Calculated properties

* TaZn2Y2N5 [#8]: DFT (r2SCAN) volume 13.4 Å³ per atom
* InSc2N3 [#47]: hybrid DFT (HSE06) volume 11.7 Å³ per atom
* cotunnite HfO2 [Pnma]: DFT (r2SCAN) volume 9.8 Å³ per atom [experiment: HfO2 (P21/c): volume 11.53 Å³/atom (diffraction)]
* C28H40B2N8Ni [#2]: r2SCAN+rVV10 volume 8.2 Å³ per atom
* TaRe [Pm-3m]: r2SCAN+rVV10 volume 16.1 Å³ per atom
* MnKCl3 [#62]: r2SCAN+U+rVV10 volume 24.3 Å³ per atom
* FeNi6Pd [P4/mmm]: DFT (r2SCAN) volume 11.3 Å³ per atom
* Ni2BaRb3F9 [#164]: r2SCAN+U volume 16.8 Å³ per atom